We ran r2SCAN+rVV10 on Ge2P2S6 (Pc) (at 300 K) and found that its lattice thermal conductivity within one 100 nm grain (a) is 1.2 W/(m K), its lattice thermal conductivity within one 100 nm grain (b) is 0.62 W/(m K) and its lattice thermal conductivity within one 100 nm grain (c) is 1.2 W/(m K).
When Sb2Te2Se (R-3m) is measured, the volume is 30.32 Å³/atom (302 K, diffraction). We ran r2SCAN+rVV10 on tetradymite-type Sb2Te2Se and found that its volume is 31 Å³ per atom.
We ran r2SCAN meta-GGA on NaAg2ZnF6 (P21/c) and found that its mean Bader charge (Na) is 0.90 e, its mean Bader charge (Ag) is 1.04 e, its mean Bader charge (Zn) is 1.51 e and its mean Bader charge (F) is -0.75 e.
We ran r2SCAN meta-GGA on the (310) surface of Pd2Se (C2/c) (ending in PdSe over Pd) and found that its outer atoms move out from slab middle (Se) is -0.40 Å and its outer atoms move out from slab middle (Pd) is -0.14 Å.
When Cu3VTe2Se2 (Cmm2) is calculated with r2SCAN meta-GGA (remark: signs depend on the cell's orientation), the piezoelectric stress coefficient (e15) is 0.14 C/m², the piezoelectric stress coefficient (e24) is -0.17 C/m², the piezoelectric stress coefficient (e31) is 0.03 C/m², the piezoelectric stress coefficient (e32) is -0.19 C/m² and the piezoelectric stress coefficient (e33) is 0.00 C/m².
When InHCl (I4/mmm) is calculated with HISS, the calculated band gap is 3.8 eV.
We ran r2SCAN meta-GGA on CmSiS3 (P21/c) and found that its sizes of spin moments (with spin-orbit coupling, Cm) is 6.57 μB and its net spin moment (with spin-orbit coupling) is 6.84 μB per formula unit.
When USiAsO (Pmmn) is calculated with r2SCAN meta-GGA, the magnetic moment is 0.0 μB per atom.
When Y6P5Br (C2/m) is calculated with r2SCAN meta-GGA, the field gradient Vzz (Br) is -0.79 ×10²¹ V/m², the field gradient's asymmetry (Br) is 0.55, the quadrupole coupling size (Br) is 5.87 MHz and the highest NQR line (Br) is 3.08 MHz.
We ran r2SCAN meta-GGA on ZrTi2Mn (Immm) (remark: metallic, and in good metals electrons carry most of the heat) and found that its bulk over shear modulus is 2.09, its longitudinal sound speed is 6.02 km/s, its transverse sound speed is 3.25 km/s, its mean sound speed is 3.63 km/s, its Debye temperature is 423 K and its minimum lattice thermal conductivity is 1.1 W/(m K).
When neutral antisite Sb on the Ga sublattice (site 6 of 7) in Ga7As2Sb5 (Cm) (42-atom cell) is calculated with r2SCAN meta-GGA, the calculated gap between filled and empty levels is 0.000 eV.
When the Hf–Ti antisite pair in HfTi3Se (Pnma) (charge: 0) is calculated with r2SCAN meta-GGA, the energy to exchange two nearby atoms is 0.64 eV.
When Mn (Im-3m) is calculated with r2SCAN with spin–orbit coupling, the magnetic anisotropy constant is 0.0050 MJ/m³ and the magnetic anisotropy energy is 0.0005 meV per magnetic atom.
When Pb(NH3)2F2 (C2/m) is calculated with r2SCAN+rVV10, the electron density of states mass is 1.1 m_e, the effective density of conduction states at 300 K is 3.1e+19 per cm³, the distance to the next conduction band is 1.68 eV, the hole mass is 1.6 m_e, the hole density of states mass is 3.2 m_e and the effective density of valence states at 300 K is 1.4e+20 per cm³.
When Bi6Ti3TeO18 (P1) is calculated with r2SCAN meta-GGA, the field gradient Vzz (Te) is -5.00 ×10²¹ V/m² and the field gradient's asymmetry (Te) is 0.32.
We ran r2SCAN meta-GGA on Nd2AlO3N (I4mm) (at 300 K) and found that its cubic forces at classical thermal displacements percent of harmonic is 11, its four phonon percent of heat carrying phonons scattering is 8 and its tunnelling percent of conductivity is 4.